Ni3V3S8 (Cm) (double counting: fixed, kelvin: 600) was studied in PBEsol+DMFT at 600 K with a fixed double counting, where its magnetic-ion PDOS normalized to the total DOS at the poorer DMFT gap edge (0 when the gap is absent or determined by a wide band) equals 0.0 % and its electronic heat capacity coefficient by DMFT equals 50 mJ/(mol K²).
K3Fe2O8 (R-3m) (double counting: following, kelvin: 600) was studied in PBEsol+DMFT at 600 K, where its magnetic-ion PDOS normalized to the total DOS at the poorer DMFT gap edge (0 when the gap is absent or determined by a wide band) equals 0.0 % and its electronic heat capacity coefficient by DMFT equals 90 mJ/(mol K²).
Within PBEsol+DMFT at 600 K, four-layer hexagonal BaRuO3 is found to have a magnetic-ion PDOS normalized to the total DOS at the poorer DMFT gap edge (0 when the gap is absent or determined by a wide band) of 0.0 % and an electronic heat capacity coefficient by DMFT of 21.0 mJ/(mol K²).
CoFeSe4 (P21/c) (double counting: fixed, kelvin: 600) was studied in PBEsol+DMFT at 600 K with a fixed double counting, where its magnetic-ion PDOS normalized to the total DOS at the poorer DMFT gap edge (0 when the gap is absent or determined by a wide band) equals 0.0 % and its electronic heat capacity coefficient by DMFT equals 25.8 mJ/(mol K²).
Within PBEsol+DMFT at 600 K, SrLaTiO4 (I4mm) (double counting: following, kelvin: 600) is found to have a magnetic-ion PDOS normalized to the total DOS at the poorer DMFT gap edge (0 when the gap is absent or determined by a wide band) of 0.0 % and an electronic heat capacity coefficient by DMFT of 24.5 mJ/(mol K²).
Within PBEsol+DMFT at 600 K, α-TiO (C2/m) is found to have a magnetic-ion PDOS normalized to the total DOS at the poorer DMFT gap edge (0 when the gap is absent or determined by a wide band) of 0.0 % and an electronic heat capacity coefficient by DMFT of 1.60 mJ/(mol K²).
Within PBEsol+DMFT at 600 K with a fixed double counting, NiCoSe2 (P-4m2) (double counting: fixed, kelvin: 600) is found to have a magnetic-ion PDOS normalized to the total DOS at the poorer DMFT gap edge (0 when the gap is absent or determined by a wide band) of 0.0 % and an electronic heat capacity coefficient by DMFT of 24.0 mJ/(mol K²).
Measurements on RuO2 (P42/mnm) find a Sommerfeld coefficient of 5.13 mJ/(mol K²) (from 1.1 to 10 K, from the heat capacity, on a single crystal). modified-fluorite RuO2 was studied in PBEsol+DMFT at 600 K, where its magnetic-ion PDOS normalized to the total DOS at the poorer DMFT gap edge (0 when the gap is absent or determined by a wide band) equals 0.0 % and its electronic heat capacity coefficient by DMFT equals 9.3 mJ/(mol K²).